Simulation summary

| compound | symmetry | system | method | remark | result | experiment |
|---|---|---|---|---|---|---|
| SbSiTe3 | R-3 | O on Te's site, in the growth that favours it most | r2SCAN+rVV10 with HSE06 band edges | - | defect formation energy E^f for a mid-gap Fermi level 2.38 eV | - |
| As4 Ca3 Cu3 O16 | No. 14 | - | r2SCAN+U | - | magnetic moment 0.0 μB per atom | - |
| bismuth zinc oxyborate | No. 32 | - | r2SCAN, corrected for spin-orbit coupling | - | formation energy from the elements -1.9 eV per atom | - |
| ordered BaS0.25Se0.75 | No. 65 | - | M06-SX | doubtful | electron band mass 0.39 m0 | - |
| Au1 Nb1 | No. 11 | - | HSE06 | - | formation energy from the elements -0.1 eV per atom | - |
| half-Heusler MnNiSb | No. 216 | - | HSE06+D3 | - | Debye temperature θ_D 344 K | Debye temperature 312 K (bulk, from wave vector dependent scattering, inelastic neutron scattering) |
| Ca1 O7 P2 Pd1 | No. 74 | - | r2SCAN | - | atomic volume 13 Å³ per atom | - |
| Ga1 O4 Sc1 Zn1 | No. 160 | - | r2SCAN, of the electrons alone, at long wavelengths | - | refractive index 2.008; refractive index anisotropy (Δn) 0.031 | - |
| ScHf2Ni4Ge4 | Immm | - | r2SCAN | - | real part of the dielectric function at 633 nm 5.6; optical dielectric constant (imaginary part, 633 nm) 20 | - |
| Ba2 In1 O1 Sb1 | No. 11 | - | r2SCAN+rVV10 | - | Pugh ratio (K/G) 1.96; longitudinal sound velocity 3.32 km/s; shear wave velocity 1.83 km/s; average speed of sound 2.04 km/s; Debye temperature θ_D 191 K; amorphous limit of the lattice thermal conductivity 0.39 W/m-K | - |
| Rb4 S8 Sc1 U3 | No. 166 | - | r2SCAN+rVV10 | - | V_zz(Sc) 0.24 ×10²¹ V/m²; electric field gradient asymmetry η at the scandium nucleus 0.00; abs(C_Q) for Sc 1.29 MHz; frequency of the uppermost Sc NQR line 0.277 MHz | - |
| In1 La2 Zn2 | No. 127 | - | r2SCAN | - | N(E_F) 0.85 per eV per atom | - |
| Os1 Ru7 Te8 Zr8 | No. 216 | - | r2SCAN | - | atomic volume 21 Å³ per atom | - |
| Ba2 S3 Y1 | No. 12 | at 300 K | r2SCAN+rVV10 | - | median mean free path of heat-carrying phonons 68 nm; thermal-conductivity-weighted median phonon group velocity 2.3 km/s; median τ_ph (heat carriers) 27 ps | - |
| FrCuAm2S4 | Cmcm | - | r2SCAN+rVV10 | - | V_zz(Fr) 15.1 ×10²¹ V/m²; electric field gradient asymmetry η at the francium nucleus 0.65; V_zz(Cu) -2.32 ×10²¹ V/m²; electric field gradient asymmetry η at the copper nucleus 0.53; abs(C_Q) for Cu 12.3 MHz; frequency of the uppermost Cu NQR line 6.44 MHz | - |
| AgPtRhO4 | P2/m | temperature: 300, mass of: Pt, mass: 48.0 | Boltzmann equation in the hybrid HSE06, with Pt's mass set to 48 | - | direction-averaged lattice thermal conductivity κ_lat at 300 K from the HSE06 phonon BTE with one element's atomic mass altered 57.67 W/m-K; largest eigenvalue of the κ_l tensor at 300 K (Peierls–Boltzmann equation, HSE06, mass of one species rescaled) 87.70 W/m-K; smallest principal value of the HSE06 BTE lattice thermal conductivity tensor at 300 K with the mass of one element artificially altered 24.11 W/m-K; lattice thermal conductivity anisotropy ratio κ_max/κ_min at 300 K (BTE, HSE06, one element's mass changed) 3.64; average κ_L without isotope scattering at 300 K (HSE06 BTE, one element's mass modified) 58.22 W/m-K; average fractional linewidth Γ/ω at T = 300 K from the HSE06 phonon BTE with a fictitious mass for one atomic species 1.00 % | - |
| wollastonite (calcium metasilicate) | No. 2 | Si monovacancy, site 2i at 0.23 0.55 0.32 | r2SCAN with HSE06 band edges | further charges may be stable | ε(2+/+) − E_v 0.90 eV; E_c − ε(2+/+) 5.76 eV; ε(+/0) − E_v 1.53 eV; E_c − ε(+/0) 5.13 eV; ε(0/-) − E_v 2.16 eV; E_c − ε(0/-) 4.50 eV | - |
| Cl6 Cu1 Na1 Tl1 | No. 5 | - | r2SCAN+U+rVV10 | - | convex hull distance ΔE_hull 16 meV atom⁻¹; ρ 3.84 g/cm^3; formation energy with SOC -1.070 eV per atom | - |
| MnGa4 | Im-3m | +4.5% shear strain between [110] and [001] | r2SCAN | not the ground state | DOS near E_F (about ±0.2 eV) 0.285 states/eV per atom; spin polarization around the Fermi energy 68.33 %; largest single-site spin moment (m_max) 1.137 μB; ΔE vs. the undeformed cell 7.768 meV atom⁻¹; shear stress σ_s 3.275 GPa | MnGa4 (Im-3m): ordered moment 0.8 μB (for Mn, at 1.5 K, by neutron powder diffraction, on a polycrystal) |
| C12H11CdCl2N5O3 | P-1 | neutral Cd vacancy, Cd-rich | r2SCAN+rVV10 | - | formation energy 5.4 eV | - |
| Ba1 O6 Pb1 Si2 | No. 63 | electrons | HSE06 with spin–orbit coupling | - | Seebeck coefficient α for a doping density of 1e+18/cm³ at 900 K -720 μV/K; Seebeck coefficient α for a doping density of 1e+19/cm³ at 900 K -521 μV/K; Seebeck coefficient α for a doping density of 1e+20/cm³ at 900 K -322 μV/K; Seebeck coefficient α for a doping density of 1e+21/cm³ at 900 K -122 μV/K | - |
| As1 Ga3 S3 | No. 8 | electrons | HSE06 with spin–orbit coupling | - | peak relaxation-time-normalized power factor at 300 K 3.9 ×10¹⁰ W/(m K² s); peak relaxation-time-normalized power factor at 600 K 15 ×10¹⁰ W/(m K² s); peak relaxation-time-normalized power factor at 900 K 35 ×10¹⁰ W/(m K² s) | - |
| ordered Sc3.5In1.5N | No. 139 | neutral N monovacancy | r2SCAN | - | change in total supercell magnetisation on introducing a vacancy 0.00 μB | - |
| Ni3CuGe2 | Imma | - | r2SCAN | - | unscreened intraband plasma energy 4.79 eV; lowest bare plasma energy over all polarisations 4.46 eV; position of the lowest plasmon resonance 19.09 eV; plasmonic quality factor −ε_1/ε_2 at 633 nm 0.15; solar-weighted absorptance of an optically thick sample 40 %; fraction of daylight transmitted by a 10-nm-thick film 30 % | - |